DFT-HSE06 run on ordered Ga0.8Al0.2As (R3m) finished: calculated lowest direct bandgap = 1.51 eV [measured: Ga0.8Al0.2As (alloy, F-43m): band gap 1.76 eV (film, low temperature, -400 mV bias, photocurrent onset)]
DFT-r2SCAN run on PbInO(AsO4) (C2/c) finished: calculated lowest direct bandgap = 3.92 eV, calculated band gap in the presence of spin-orbit coupling = 3.73 eV
DFT-HSE06 run on C30H30Er2N2O16 (P-1) (remark: 4f levels left out) finished: calculated lowest direct bandgap = 4.42 eV
DFT-HSE06 run on ordered AgGaTe0.5S1.5 (C2) finished: calculated lowest direct bandgap = 1.91 eV, calculated band gap in the presence of spin-orbit coupling = 1.87 eV, calculated direct band gap with SOC = 1.87 eV
DFT-HSE06 run on NaHoCl4 (P2/c) (remark: 4f levels left out) finished: calculated lowest direct bandgap = 6.29 eV
DFT-r2SCAN run on Ca3ZnO4 (P4/mmm) finished: calculated lowest direct bandgap = 3.30 eV
r2SCAN+D4 run on magnesium tantalate (P42/mnm) finished: calculated lowest direct bandgap = 3.46 eV [measured: band gap 4.28 eV (absorption edge in optical transmission)]
DFT-HSE06 run on Fe6Ta4O19 (P-31m) finished: calculated lowest direct bandgap = 3.66 eV
DFT-HSE06 run on Ag3Mg2O2(AsO4) (Cm) finished: calculated lowest direct bandgap = 2.52 eV, calculated band gap in the presence of spin-orbit coupling = 2.16 eV
DFT-HSE06 run on Ba2LaTaO6 (C2/m) finished: calculated lowest direct bandgap = 5.21 eV, calculated band gap in the presence of spin-orbit coupling = 5.08 eV, calculated direct band gap with SOC = 5.21 eV
DFT-HSE06 run on ordered Bi2W0.5Mo0.5O6 (P21) finished: calculated lowest direct bandgap = 3.24 eV [measured: Bi2W0.5Mo0.5O6 (alloy, Pca21): band gap 2.59 eV (diffuse reflectance)]
r2SCAN+U+rVV10 run on CuSn(NH3)2(OH)6 (P-1) finished: calculated lowest direct bandgap = 2.70 eV, calculated band gap in the presence of spin-orbit coupling = 2.66 eV
DFT-HSE06 run on KMg3Pd(AsO4)3 (C2/c) finished: calculated lowest direct bandgap = 3.25 eV, calculated band gap in the presence of spin-orbit coupling = 3.20 eV
r2SCAN+rVV10 run on C40H24N6O8Zn2 (P-1) finished: calculated lowest direct bandgap = 3.01 eV
DFT-HSE06 run on CuH10C10P2O2I (C2) finished: calculated lowest direct bandgap = 3.45 eV, calculated band gap in the presence of spin-orbit coupling = 2.95 eV, calculated direct band gap with SOC = 3.39 eV
DFT-HSE06 run on AgInTeSe (I212121) finished: calculated lowest direct bandgap = 0.92 eV